First-principles data

rutile GeO2 | DFT (r2SCAN) | volume 9 Å³ per atom [measured: volume 9.26 Å³/atom (diffraction)]
YCoSi [P4/nmm] | optPBE-vdW | volume 18 Å³ per atom
ordered In0.75Al0.25N [Pm] | DFT-PBEsol | volume 14 Å³ per atom
CaCrBr6 [R-3] | DFT-PBEsol | volume 27 Å³ per atom
Nb2PtSi2 [Immm] | hybrid DFT (HSE06) | volume 15 Å³ per atom
Cu5Si2S7 [Cc] | DFT (r2SCAN) | volume 17 Å³ per atom [measured: volume 17.54 Å³/atom (diffraction)]
YSc2Fe [P21/m] | DFT (r2SCAN) | volume 23 Å³ per atom
Ca2Zn2Al [C2/m] | DFT (r2SCAN) | volume 23 Å³ per atom
MgGa5Al [P4/mmm] | DFT (r2SCAN) | volume 18 Å³ per atom
Sr2MgIn3 [Cm] | MACE-MPA-0 (machine-learned potential) | volume 30 Å³ per atom
CaInSn [P63/mmc] | DFT-PBEsol | volume 26 Å³ per atom
NaBa5As2O [I4/mcm] | r2SCAN+rVV10 | volume 38 Å³ per atom
LaNi4Si4 [I4/m] | DFT (r2SCAN) | volume 15 Å³ per atom
MgScCu4 [F-43m] | hybrid DFT (HSE06) | volume 15 Å³ per atom
WMo2SiN2 [P4mm] | PET-OMat-S (machine-learned potential) | volume 12 Å³ per atom
Cs3RbTl2F6 [C2/m] | DFT (r2SCAN) | volume 24 Å³ per atom
Al6NP4As [P3m1], P = 6 GPa | hybrid DFT (HSE06) | volume 18 Å³ per atom
Y2Ni2Ga [Cmmm] | DFT (r2SCAN) | volume 19 Å³ per atom
KAl3(SO4)2(OH)6 [R-3m] | SCAN | volume 9 Å³ per atom [measured: volume 9.32 Å³/atom (diffraction)]
Mg3ZnN [Pm-3m] | DFT (r2SCAN) | volume 15 Å³ per atom
La2Mg3Cu2 [C2/m] | DFT (r2SCAN) | volume 24 Å³ per atom
BiO2 [I41/amd] | DFT (r2SCAN) | volume 17 Å³ per atom [measured: BiO2 (P21/m): volume 23.80 Å³/atom (298 K, diffraction)]
BaAl2Ga2O7 [P63/m], P = 4.5 GPa | r2SCAN+rVV10 | volume 12 Å³ per atom
HgZn7S6Se2 [P3m1] | PBEsol+D3(BJ) | volume 20 Å³ per atom